formula, space group, case, theory, result, measured
Sr₂ZnNAs, P2₁/m, -, HSE06, a 6.930 Å; lattice constant b 4.028 Å; unit cell dimension c 8.589 Å; crystallographic density D_x 4.801 g cm⁻³; average nearest-neighbour interatomic distance 2.288 Å; β angle of the conventional unit cell 108.0 degrees, -
Nb3Sb2Te5, I-43m, "Sn substituting for Sb, 1 in 8", r²SCAN, a 9.897 Å; average nearest-neighbor distance at the 7-coordinate dopant site 3.086 Å; change in cell volume per atom 0.064 %, -
In5Ga3Bi8, C2/m, -, r²SCAN, a 15.40 Å; lattice constant b 8.596 Å; unit cell dimension c 7.396 Å; crystallographic density D_x 8.809 g cm⁻³; average nearest-neighbour interatomic distance 3.013 Å; β angle of the conventional unit cell 109.0 degrees, -
Ga3Al2N4P, R3m, -, r²SCAN, a 3.261 Å; unit cell dimension c 40.75 Å; crystallographic density D_x 4.649 g cm⁻³; average nearest-neighbour interatomic distance 1.958 Å; min. Ga–1NN distance 1.941 Å; d_max from Ga to its first coordination shell 1.988 Å, -
D019 YAl3, P63/mmc, -, r²SCAN0, a 6.257 Å; unit cell dimension c 4.617 Å, "a = 6.299, c = 4.584 Å (hexagonal, low-temperature)"
Pb₃S₂Te, C2/c, "lead-site silver (Ag_Pb) (site 1 of 2), 1 out of 18", r²SCAN, a 7.568 Å; lattice constant b 13.03 Å; unit cell dimension c 7.548 Å; average nearest-neighbor distance at the 6-coordinate dopant site 3.099 Å; change in cell volume per atom -1.188 %, -
SnF₄, I4/mmm, -, PBE+D3, a 4.139 Å; unit cell dimension c 8.168 Å, "a = 4.048, c = 7.93 Å (SnF4 type)"
NpAsSe, P4/nmm, -, PBEsol, a 3.911 Å; unit cell dimension c 8.170 Å; crystallographic density D_x 10.39 g cm⁻³; average nearest-neighbour interatomic distance 2.821 Å, "a = 3.972, c = 8.584 Å (ZrSiS type)"
alpha-FeP₄, -, -, PBE, "a 4.624 Å; lattice constant b 13.696 Å; unit cell dimension c 7.023 Å; ∠(a, c) 101.46 degrees", -
Ba₂Nb₂O₇, C2/m, "barium-site lanthanum (La_Ba), 1 out of 6", r²SCAN, a 7.906 Å; lattice constant b 10.39 Å; unit cell dimension c 5.464 Å; average nearest-neighbor distance at the 6-coordinate dopant site 2.435 Å; change in cell volume per atom -2.374 %, -
HfAu₂, I4/mmm, -, r²SCAN+D4, a 3.542 Å; unit cell dimension c 8.706 Å, "a = 3.527, c = 8.663 Å (MoSi2 type)"
NiAs-type MgSe, -, -, PBEsol, a 3.829 Å; unit cell dimension c 6.391 Å; crystallographic density D_x 4.226 g cm⁻³; average nearest-neighbour interatomic distance 2.728 Å, MgSe (cubic): density 4.2 g/cm³
Na₂NbVS₄, P-6m2, "vanadium-site molybdenum (Mo_V), 1 out of 4", r²SCAN, a 3.381 Å; unit cell dimension c 14.00 Å; average nearest-neighbor distance at the 6-coordinate dopant site 2.448 Å; change in cell volume per atom 0.947 %, -
Sc₂InGaN₄, P2/m, (001) in-plane biaxial strain of +2.4%, r²SCAN, a 5.546 Å; lattice constant b 3.278 Å; unit cell dimension c 5.504 Å; crystallographic density D_x 5.853 g cm⁻³; average nearest-neighbour interatomic distance 2.255 Å; min. Sc–1NN distance 2.237 Å, -
B2 CsI, -, -, revPBE, a 4.827 Å, a = 4.57 Å (298 K)
C40 CrSi₂, P6₂22, -, r²SCAN, a 4.366 Å; unit cell dimension c 6.316 Å; crystallographic density D_x 5.167 g cm⁻³; average nearest-neighbour interatomic distance 2.453 Å; min. Cr–1NN distance 2.455 Å; d_max from Cr to its first coordination shell 2.525 Å, "a = 4.431 Å (C40 type, 298 K), density 4910 kg/m³ (C40)"
B33 ZrNi, -, -, r²SCAN+rVV10, a 3.253 Å; lattice constant b 9.988 Å; unit cell dimension c 4.034 Å, "a = 3.262, b = 9.972, c = 4.103 Å (orthorhombic Cmcm, 300 K, powder XRD, on the paper's own axes)"
Y₄CSeS₂, P2/m, "sulfur-site iodine (I_S) (site 2 of 2), 1 out of 8", r²SCAN, a 6.755 Å; lattice constant b 3.852 Å; unit cell dimension c 6.928 Å; average nearest-neighbor distance at the 6-coordinate dopant site 3.150 Å; change in cell volume per atom 2.264 %, -
Al₂PSb, Pmc2₁, -, r²SCAN, a 4.100 Å; lattice constant b 7.117 Å; unit cell dimension c 6.754 Å; crystallographic density D_x 3.483 g cm⁻³; average nearest-neighbour interatomic distance 2.453 Å, -
Sb₇O₅F₁₁, C2, -, PBEsol, a 13.91 Å; lattice constant b 5.449 Å; unit cell dimension c 8.986 Å; crystallographic density D_x 5.631 g cm⁻³; average nearest-neighbour interatomic distance 2.082 Å; β angle of the conventional unit cell 98.74 degrees, -
CoPt₂Ni, Pmm2, -, r²SCAN, a 2.668 Å; lattice constant b 3.730 Å; unit cell dimension c 5.338 Å; crystallographic density D_x 15.87 g cm⁻³; average nearest-neighbour interatomic distance 2.527 Å; shortest interatomic distance 2.524 Å, -
In₂Al₅P₅Sb₂, R3m, under uniaxial strain of -3% in the [11-20] direction, HSE06, a 4.091 Å; unit cell dimension c 70.80 Å; crystallographic density D_x 3.782 g cm⁻³; average nearest-neighbour interatomic distance 2.449 Å; min. P–1NN distance 2.352 Å; d_max from P to its first coordination shell 2.560 Å, -
InGa₄BP₆, P3m1, "phosphorus-site germanium (Ge_P) (site 5 of 6), 1 out of 24", r²SCAN, a 3.808 Å; unit cell dimension c 18.92 Å; average nearest-neighbor distance at the 4-coordinate dopant site 2.397 Å; change in cell volume per atom 0.492 %, -
NiAuSn₄, P4/mmm, -, r²SCAN, a 4.516 Å; unit cell dimension c 6.668 Å; crystallographic density D_x 8.918 g cm⁻³; average nearest-neighbour interatomic distance 2.762 Å; mean bond length at the Au site for 8-fold coordination 2.878 Å, -
Ca₂LaInN, P4/mmm, -, r²SCAN, a 4.989 Å; unit cell dimension c 5.040 Å; crystallographic density D_x 4.606 g cm⁻³; average nearest-neighbour interatomic distance 2.706 Å, -
LaFeO₃, Imma, (001) in-plane biaxial strain of +1.6%, r²SCAN, a 5.626 Å; lattice constant b 7.998 Å; unit cell dimension c 5.546 Å; crystallographic density D_x 6.461 g cm⁻³; average nearest-neighbour interatomic distance 2.091 Å; min. La–1NN distance 2.358 Å, "unstrained LaFeO3 (perovskite, Pnma): density 6.631 g/cm³ (from unit-cell volume)"
Co₃N, P6₃22, under uniaxial strain of +0.75% in the [0001] direction, r²SCAN, a 4.522 Å; unit cell dimension c 4.308 Å; crystallographic density D_x 8.306 g cm⁻³; average nearest-neighbour interatomic distance 1.869 Å; min. Co–1NN distance 1.869 Å; d_max from Co to its first coordination shell 1.869 Å, unstrained Co3N (hexagonal close-packed): density 7.92 g/cm³
Ga₄TiO₈, C2/m, pressurized to 6 GPa, r²SCAN, a 11.99 Å; lattice constant b 3.015 Å; unit cell dimension c 9.468 Å; crystallographic density D_x 5.359 g cm⁻³; average nearest-neighbour interatomic distance 1.861 Å; min. O–1NN distance 1.815 Å, -
H₄SnP₂F₂, C2/m, (001) in-plane biaxial strain of -2%, r²SCAN+D3(BJ), a 12.03 Å; lattice constant b 3.919 Å; unit cell dimension c 5.537 Å; crystallographic density D_x 2.930 g cm⁻³; average nearest-neighbour interatomic distance 1.599 Å; min. H–1NN distance 1.405 Å, -
InAl₅P₂Bi₄, P1, -, PBEsol, a 4.303 Å; lattice constant b 8.675 Å; unit cell dimension c 9.666 Å; crystallographic density D_x 5.574 g cm⁻³; average nearest-neighbour interatomic distance 2.547 Å; mean bond length at the Bi site for 4-fold coordination 2.736 Å, -
Ga₆NP₂As₃, Pm, "gallium-site indium (In_Ga) (site 6 of 6), 1 out of 12", r²SCAN, a 6.656 Å; lattice constant b 3.868 Å; unit cell dimension c 9.413 Å; average nearest-neighbor distance at the 4-coordinate dopant site 2.506 Å; change in cell volume per atom 2.234 %, -
β-InSe, P63/mmc, +1% uniaxial strain along [0001], r²SCAN+D3(BJ), a 4.016 Å; unit cell dimension c 17.13 Å; crystallographic density D_x 5.379 g cm⁻³; average nearest-neighbour interatomic distance 2.643 Å; min. Se–1NN distance 2.643 Å; d_max from Se to its first coordination shell 2.643 Å, "unstrained InSe (beta polytype, hexagonal, P63/mmc): a = 4.005, c = 16.66 Å (single crystal, X-ray diffraction); unstrained InSe (hexagonal, P63/mmc): density 5.55 g/cm³"